formula  space group  theory  cell volume per atom [Å³/atom]  observed
Au$_{2}$PtTi$_{3}$  P4/mmm, No. 123  MACE-MPA-0 (machine-learned potential)  16.9  -
Ta3V  Cmcm  DFT (r2SCAN)  17.2  -
CuNiS$_{2}$  R3m, No. 160  r²SCAN+rVV10  15.2  -
CsF$_{2}$O$_{4}$SSb  Pna2$_{1}$, No. 33  DFT (r2SCAN)  17.3  -
Be$_{2}$F$_{8}$PuRb  R32, No. 155  DFT (r2SCAN)  15.1  -
Cu$_{3}$NiO$_{12}$Si$_{4}$  P2/m, No. 10  r²SCAN+U  11.6  -
CuLa$_{3}$Zn$_{3}$  Imm2, No. 44  DFT (r2SCAN)  24.5  -
Ni3Cu3Sn2  Pmmm  DFT (PBEsol)  13.0  -
FeGeTa  P$\bar{6}$2m, No. 189  DFT (r2SCAN)  14.4  -
RbTlPuSe3  P21/m  r²SCAN+rVV10  31.6  -
Ba$_{4}$Pd$_{2}$Pt  I$\bar{4}$2d, No. 122  DFT (r2SCAN)  33.2  -
Ge$_{2}$Ni$_{2}$Zr  I4/mmm, No. 139  MACE-MPA-0 (machine-learned potential)  14.8  -
VWNi6  Pmm2  DFT (r2SCAN)  11.2  -
B$_{2}$Co$_{3}$Y  P6/mmm, No. 191  revPBE  11.1  volume 11.01 Å³/atom (diffraction)
MnCo3  Fm-3m  DFT (r2SCAN)  11.5  -
CuGaHg$_{2}$MgTe$_{5}$  C222$_{1}$, No. 20  r²SCAN+rVV10  31.1  -
Sr2Ni2SnSi3  Cm  HISS  19.4  -
Ba(BrO3)2  Fdd2  DFT (r2SCAN)  18.1  Ba(BrO3)2 (C2/c): volume 17.99 Å³/atom (diffraction)
H$_{2}$INa  Pmmn, No. 59  r²SCAN+rVV10  24.2  -
Cs$_{2}$H$_{6}$Si  P$\bar{3}$m1, No. 164  DFT (r2SCAN)  16.1  -
Co$_{3}$CuTa$_{2}$  R$\bar{3}$m, No. 166  SevenNet-l3i5 (machine-learned potential)  13.0  -
Li$_{3}$Pu$_{2}$S$_{6}$Y  C2/m, No. 12  DFT (r2SCAN)  21.2  -
CrMo$_{2}$V$_{2}$  Cmcm, No. 63  DFT (r2SCAN)  14.0  -
Cd$_{5}$Hg$_{2}$S$_{6}$Se  Imm2, No. 44  DFT (r2SCAN)  26.0  -